Simulation summary

At the DFT-PBEsol level, the Sc-Hf-Ti-In compound Sc₄HfTiIn₆ [I4/mmm] ((001) plane strained biaxially by +1.5%) shows a spin polarisation near the Fermi level of 13.20 %, a largest spin moment on one atom of 0.340 μB, an energy relative to the unstrained cell of 3.236 meV/atom and a mean in-plane stress, positive in tension of 1.642 GPa.

According to r2SCAN+rVV10, Ni substituting for Cu in Mg2IrCuO6 [R3] (1 in 4) has a spin polarisation near the Fermi level of 21.06 %, a net spin moment of the cell of 0.711 μB and a largest spin moment on one atom of 1.287 μB.

According to DFT (r2SCAN), the Mn-Ni-Bi compound Mn₆NiBi₂ [P-62m] (-3% biaxial (10-10) strain at constant perpendicular cell length) (remark: doubtful) has a spin polarisation near the Fermi level of 17.43 %.

According to hybrid DFT (HSE06), the praseodymium zinc silicide Pr₂ZnSi [P4/mmm] has a spin polarisation near the Fermi level of 4.65 % and a largest spin moment on one atom of 2.113 μB.

According to DFT-PBEsol, the (110) surface of MnNiSn [F-43m] (6.1 Å film) (remark: doubtful) has a spin polarisation near the Fermi level of -28.63 %.

At the mBEEF level, the (100) surface of CaMnSb2 [P4/nmm] (4.3 Å film) (remark: not the ground state; doubtful) shows a spin polarisation near the Fermi level of -31.93 %.

At the hybrid DFT (HSE06) level, a (1 1 0)-oriented surface of Fe-Pt-Pd-Ni compound Fe₂PtPdNi₂ [P4/mmm] (5.6 Å thick film) (remark: doubtful) shows a spin polarisation near the Fermi level of -29.83 %.

In the lab, Lu2V2O7 (Fd-3m) shows an ordered moment of 0.95 μB (powder, for V, 5 K, SQUID saturation moment per V). According to DFT (r2SCAN), pyrochlore Lu2V2O7 [Fd-3m] has a spin polarisation near the Fermi level of 99.98 % and a largest spin moment on one atom of 1.012 μB.